DFT results

Crystal	Space group	System	lab value	Theory	Calculated band gap [eV]
orthorhombic Ca2Pd2Bi intermetallic	Immm, No. 71	-	-	r²SCAN	0.00
orthorhombic barium lutetium oxide (Ba2Lu2O5)	Ima2, No. 46	-	-	HSE	3.81
Sc6GeS5	C2/m	-	-	HSE	0.00
InAs1−xSbx (x = 0.511)	F-43m, No. 216	substitutionally disordered alloy	-	HSE	0.23
tetragonal Tl2HgSiTe4	I-42m, No. 121	-	-	HSE	0.88
Hg3OsF6	C2/m	-	-	HSE	0.00
NiAs-type iron monoantimonide	P63/mmc, No. 194	-	-	r²SCAN	0.00
In0.75Lu1.25O3	Ia-3	random alloy	-	HSE	4.11
AlB	R3m	-	-	HSE	0.00
rhombohedral Ba3LaLu2ScO9	R3, No. 146	-	-	HSE	4.62
EuIn4 intermetallic	-	film, in (110) orientation,, roughly 9 Å in thickness, outermost In sites occupied by Tl	-	HSE	0.00
monoclinic Tl2TeI6	P21/c, No. 14	-	optical gap = 1.47 eV (optical)	HSE	2.06
monoclinic lithium scandium aluminum sulfide (Li3Sc2AlS6)	C2/m, No. 12	-	-	HSE	2.64
trigonal RbNiIO6	P312, No. 149	-	-	HSE	3.27
orthorhombic KAgPO4	Pna21, No. 33	-	-	HSE	1.71
Mo3S4SeTe	Cm	-	-	HISS	1.44
monoclinic Ba2AcSbO6	C2/m, No. 12	-	-	HSE	5.35
BaNi2Fe2N4	Cmmm	-	-	r²SCAN	0.00
tetragonal Na2ZnSiS4	I-4, No. 82	keeping the Na2ZnSiSe4 lattice	-	DSH	4.70
Bi3PdTa12O36	P1	-	-	HSE	1.67
InGa3AsBiSb2	Fmm2	-	-	r²SCAN	0.00
trigonal sodium yttrium cadmium sulfide (NaYCd2S4)	P-3m1, No. 164	-	-	r²SCAN	2.37
tetragonal Cs2MoOBr5	I4mm, No. 107	-	-	DD-PBE0	3.84
monoclinic As2TeSe2	C2/m, No. 12	-	As2TeSe2 (amorphous): optical gap = 1.01 eV (optical absorption edge)	GW (G0W0 from r2SCAN)	1.04